Li5ReO6 in C2/m by an optimally tuned hybrid with spin-orbit coupling -> theoretical band gap 4.17 eV
HfNbC2 in R-3m, on the lattice of HfZrC2 by GGA-PBEsol -> mean distance to the closest neighbouring atom 2.307 Å, ⟨dNN⟩ (Nb site, 6-fold coordination) 2.295 Å
hafnium silicon selenide in P4/nmm by GGA-PBEsol -> elastic stiffness constant C44 98.91 GPa, Voigt-Reuss-Hill Poisson ratio ν_VRH 0.220, longitudinal wave speed cL in a polycrystal 5.133 km s⁻¹, transverse sound velocity vt of the polycrystalline aggregate 3.075 km s⁻¹, Debye temperature from elastic constants 389.5 K
NiAg in P4/mmm by revPBE -> magnetization M 0.15 Bohr magnetons per atom
Be-doped GaAs (10^17.4 cm⁻³) grown at 600 °C with an anion share of 0.5 by r²SCAN (remark: an upper limit) -> log10 of the compensating charge density in cm⁻³ 12
KInTe2 in I4/mcm by GGA-PBE -> volumetric mass density 4.69 g cm⁻³, energy relative to competing phases -62 meV/atom, cohesive energy Ec 2.71 eV atom⁻¹
C3H4OSe in P-1 by r²SCAN+rVV10 -> volumetric mass density 2.09 g cm⁻³, energy relative to competing phases 337 meV/atom, cohesive energy Ec 4.31 eV atom⁻¹
Ti3Pd3BeSi2 in P-62m by r²SCAN -> volumetric mass density 6.89 g cm⁻³, cohesive energy Ec 5.14 eV atom⁻¹, N(EF) 0.50 per eV per atom
ScAlCO in R-3m by r²SCAN+rVV10 with independent particles and HSE06's gap, at 589 nm -> Δn at 589 nm (for hν < direct Eg) 0.167, refractive index n at 589 nm (below the direct band gap) 2.88
alpha-divanadium pentoxide, sheet, N = 2 layers by r²SCAN+rVV10 -> cleavage energy Ecl 0.51 J/m²
NaClO4·H2O in C2/c by r²SCAN+rVV10 -> volume 11.9 Å³/atom [experimental value: volume = 12.36 Å³/atom (diffraction)]
rock-salt sodium bromide in Fm-3m, under 0.5 GPa pressure by GW (G0W0 from PBE) -> theoretical minimum vertical band gap 6.647 eV [experimental value: NaBr (NaCl structure, Fm-3m) at ambient pressure: band gap = 7.5 eV (approximate value)]
Cs2ThU3O12 in R-3m by r²SCAN -> volumetric mass density 6.44 g cm⁻³, cohesive energy Ec 6.47 eV atom⁻¹
Ta2CSi in Pmm2 by r²SCAN -> volume 14.4 Å³/atom
Cs2K4BiP in P4/mmm by r²SCAN+rVV10 -> volumetric mass density 3.75 g cm⁻³, energy relative to competing phases 16 meV/atom, cohesive energy Ec 1.86 eV atom⁻¹
Na3OCl in Pm-3m, biaxially strained by +1% in the (001) plane by r²SCAN -> volumetric mass density 2.220 g cm⁻³, mean distance to the closest neighbouring atom 2.422 Å, shortest bond length from Na to its first coordination sphere 2.221 Å, longest Na bond length in the first coordination shell 2.251 Å, (001) out-of-plane strain -0.328 %
BaBr2 in Pnma, on the lattice of BaCl2 by DFT-LDA -> electron effective mass 0.51 m_e
TlCuMgSe2 in I-4m2 by GGA-PBEsol -> volumetric mass density 6.62 g cm⁻³
UCr2Si2 in I4/mmm by GGA-PBE -> maximum magnetic moment on an individual atom 1.84 μ_B, magnetic polarization J 0.34 T, modulus of the electron spin polarization P(EF) 49 %, FM stabilisation energy against the most favourable competing order -34 meV per magnetic atom
Ca3Au5P4 in R-3m by r²SCAN+rVV10, for the best-conducting or the mean polarisation -> first plasmon energy Ep (best-conducting or mean polarisation) 13.61 eV
FePt3 in I4/mmm by r²SCAN -> magnetization M 1.07 Bohr magnetons per atom [experimental value: FePt3 (disordered fcc, Fm-3m): saturation moment per atom = 1 μB (disordered by cold working, low temperature)]
MnIrP in Pnma by r²SCAN with spin-orbit coupling, self-consistent -> self-consistent r2SCAN magnetocrystalline anisotropy constant K 0.51 MJ/m³, MCA energy per magnetic atom calculated self-consistently with r²SCAN 0.132 meV
insoluble anhydrite (anhydrous calcium sulfate) by r²SCAN -> ΔEf -2.44 eV atom⁻¹ [experimental value: formation enthalpy = -1434.1 kJ/mol (insoluble form, 298 K)]
Mg3MoN4 in I-42m by r²SCAN -> ΔEf -0.96 eV atom⁻¹